First-principles data

* Al10MgO16 (R3m), p-type conduction: HSE06 with spin–orbit coupling (remark: The holes are so heavy that they may hop rather than move in bands, which the calculation assumes) Seebeck coefficient at 600 K (doping 1e+18 per cm³) 782 μV/K, Seebeck coefficient at 600 K (doping 1e+19 per cm³) 583 μV/K, Seebeck coefficient at 600 K (doping 1e+20 per cm³) 384 μV/K, Seebeck coefficient at 600 K (doping 1e+21 per cm³) 183 μV/K
* Y5Ge3 (P63/mcm), Zn_Ge center, 1 in every 12 substituted: DFT-LDA density of states within about 0.4 eV of the Fermi level 0.714 states/eV per atom
* Be2SnGeAs4 (I-4), electrons: r2SCAN with spin–orbit coupling (remark: The undoped crystal's own electrons and holes change the coefficient by 10 μV/K or more up to 10¹⁸ per cm³ at 900 K, and the second set's often at heavier doping and lower temperature too. Those values hang on the gap, and on giving electrons and holes the same relaxation time. r2SCAN usually makes a gap too narrow. HSE06 gives these bands a gap of 1.19 eV) highest power factor over relaxation time (with a coefficient of at least 100 microvolt per K, 600 K) 31 ×10¹⁰ W/(m K² s)
* LaSbO4(100) slab (P21/c): DFT (r2SCAN) surface ionization energy 5.97 eV
* SnCoHf (P-62m): PBEsol+DMFT at 600 K with a fixed double counting magnetic ions' share of the states at the poorer edge of the gap by DMFT, taken as 0 if there is no gap or a wide band sets it 0.00 %
* BiAl2S4 (P4/nnc): DFT (r2SCAN) volume 24.8 Å³ per atom
* amorphous Si43H36N21 at 2.066 g/cm³: r2SCAN with HSE06's shift (remark: a learned potential made the glass; this method failed a lab check: refractive index) refractive index at 633 nm 2.401
* CdLi2SiO4(120) slab (Pmn21), Li-terminated, with CdO, O and LiO2 beneath, from the bulk band edges: DFT (r2SCAN) surface electron affinity 2.56 eV
* Rb2YScTe4 (P2/m), Rb vacancy, site 1a at 0 0 0, in the growth that favours it most: r2SCAN+rVV10 with HSE06 band edges (remark: further charges may be stable) formation energy with Fermi level at valence band top (charge 0) 0.71 eV, formation energy with Fermi level at valence band top (charge -1) 0.81 eV
* In2AuRh (P4/mmm): DFT (r2SCAN) field gradient Vzz (Rh) 2.49 ×10²¹ V/m², field gradient's asymmetry (Rh) 0.00, field gradient Vzz (In) 1.51 ×10²¹ V/m², field gradient's asymmetry (In) 0.00, quadrupole coupling size (In) 28.2 MHz, highest NQR line (In) 4.69 MHz
* clinopyroxene CaZnGe2O6 (C2/c): DFT (r2SCAN) lattice thermal conductivity in its best direction at 300 K by the Boltzmann equation in r2SCAN 5.59 W/(m K)
* Ac3Ga5SiO14 (P3): DFT (r2SCAN) field gradient Vzz (Ac) 21.2 ×10²¹ V/m², field gradient's asymmetry (Ac) 0.95, field gradient Vzz (Si) -1.70 ×10²¹ V/m², field gradient's asymmetry (Si) 0.00
* TaRh6Ga5 (Cmmm): DFT (r2SCAN) volume 14.0 Å³ per atom
* Ba2HgGe (Fm-3m): DFT (PBEsol) bulk modulus 33 GPa
* Al2BPAs2 (P3m1): DFT (r2SCAN) mean electron effective mass 0.17 electron masses
* LiScTi2O6 (Pmc21): hybrid DFT (HSE06) calculated least direct gap 4.95 eV
* gamma-P3N5 (Imm2): DFT (r2SCAN) mean longitudinal polar phonon 121 meV
* AlCoY (P-62m): DFT (r2SCAN) formation energy -0.33 eV per atom
* anatase (TiO2), (Mg_Ti–Mg_Ti) defect complex: hybrid DFT (HSE06) binding energy (positive if they attract) (Fermi level at mid-gap) -0.39 eV, binding energy (positive if they attract) (Fermi level at the conduction band's bottom) -0.39 eV
* Sc2TeSe2 (Immm), H_i center: DD-RSH-CAM transition level above valence band (+1/-1) 1.23 eV, transition level below conduction band (+1/-1) 0.29 eV
* Al9Pt3Ca2 (Cmcm): DFT (r2SCAN) rms displacement along one axis at 0 K (Ca) 0.047 Å, rms displacement along one axis at 0 K (Pt) 0.029 Å, rms displacement along one axis at 0 K (Al) 0.050 Å
* Ga2Zn7Ag3 (P2/m): DFT (r2SCAN) mean Bader charge (Ag) -0.21 e, mean Bader charge (Zn) 0.10 e, mean Bader charge (Ga) -0.04 e
* Sn2TlCl6 (C2/m): r2SCAN+rVV10 unscreened plasma energy of free electrons 2.76 eV, least unscreened plasma energy over polarisations 0.10 eV, lowest plasmon 2.40 eV, interband onset 3.98 eV, width of clear window above plasmon 1.58 eV, sunlight absorbed by an opaque piece 69 %
* TlK2Rb3Br6 (C2/m): r2SCAN+rVV10 shifted to the HSE06 gap refractive index at long wavelengths 1.70, electronic permittivity 2.90, refractive index at 589 nm 1.74, birefringence at long wavelengths 0.006, birefringence at 589 nm 0.006, Abbe number 28
* zinc blende BAs: G0W0 with spin-orbit coupling calculated band gap 1.99 eV [observed: band gap = 1.81 eV (cubic)]
* Ca3P4 (Fdd2): r2SCAN with spin–orbit coupling (remark: The undoped crystal's own electrons and holes change the coefficient by 10 μV/K or more up to 10¹⁹ per cm³ at 900 K, and the second set's often at heavier doping and lower temperature too. Those values hang on the gap, and on giving electrons and holes the same relaxation time. r2SCAN usually makes a gap too narrow. HSE06 gives these bands a gap of 1.47 eV) undoped conductivity over relaxation time (a, 600 K) 0.00024 ×10¹⁸ per Ω m s, undoped conductivity over relaxation time (a, 900 K) 0.013 ×10¹⁸ per Ω m s, undoped conductivity over relaxation time (b, 600 K) 0.00051 ×10¹⁸ per Ω m s, undoped conductivity over relaxation time (b, 900 K) 0.028 ×10¹⁸ per Ω m s, undoped conductivity over relaxation time (c, 600 K) 0.00059 ×10¹⁸ per Ω m s, undoped conductivity over relaxation time (c, 900 K) 0.032 ×10¹⁸ per Ω m s
* SnAlSe2 (I4/mcm): r2SCAN+rVV10 absorption of a small sphere in water (400 to 700 nm) 16 μm²/μm³, absorption of a small sphere in water (700 to 1350 nm) 7.0 μm²/μm³
* InGeS3 (P-31m), two-dimensional crystal, thickness 1 layer: HSE06+BSE binding energy of the lowest direct exciton 0.719 eV, energy of the lowest bright exciton 2.560 eV
* FeNaCs2F6 (Fm-3m): hybrid DFT (HSE06) volume 17.0 Å³ per atom [observed: volume = 16.68 Å³/atom (diffraction)]
* MgGeIrO6 (P-31c): hybrid DFT (HSE06) calculated least direct gap 1.61 eV
* CoLa2Si (R3m): r2SCAN+rVV10 density of states within about 0.2 eV of the Fermi level 0.947 states/eV per atom, mean Fermi velocity 2.506 10⁵ m/s
* Ta4Ti2CN5 (P3m1): DFT (r2SCAN) density of states within about 0.4 eV of the Fermi level 0.320 states/eV per atom, spin polarisation near the Fermi level 13.18 %, largest spin moment on one atom 0.565 μB